First-principles data

crystal, symmetry, system, theory, result, experiment
Li3MnVP3O12, P-1, -, r2SCAN+U, magnitude of the V quadrupole coupling constant 9.51 MHz; V NQR frequency ν_NQR (highest line) 2.03 MHz, -
Al2SbAs, P-421m, 2 + 2 superlattice, PBEsol+D3(BJ), hole conductivity effective mass (directional harmonic mean) 0.401 mₑ; median energy of optical excitations 3.855 eV, -
Zn5Se4S, R3m, -, GW (G₀W₀@r2SCAN), calculated energy gap 2.75 eV, "ZnS0.2Se0.8 (P63mc): band gap 2.84 eV (nanostructure, UV-vis absorption edge)"
Sn2MnNaCl8, P2/m, -, r2SCAN+U+rVV10, average volume of sodium atoms by Bader partitioning 9.2 Å³; average volume of manganese atoms by Bader partitioning 11.1 Å³; average volume of tin atoms by Bader partitioning 19.6 Å³; average volume of chlorine atoms by Bader partitioning 31.5 Å³, -
antiperovskite PbLa3C, -, -, r2SCAN meta-GGA, calculated electronic band gap Eg with SOC included 0.00 eV, -
NiO(100)/BaZrN2(001), -, -, r2SCAN+rVV10 with HSE06 band edges, valence band discontinuity ΔEv (positive if higher in NiO) -0.888 eV; conduction band discontinuity ΔEc (positive if higher in NiO) 1.76 eV, -
RuCuO4, I41/a, -, r2SCAN+U+rVV10, mean imaginary dielectric constant ε₂ due to interband transitions at wavelengths of 800 to 2500 nm 7.3, -
Cu3Ge, P63/mmc, -, "r2SCAN, at 300 K with vibrations", phonon-corrected volume V at 300 K from the r2SCAN meta-GGA 12.61 Å^3/atom, -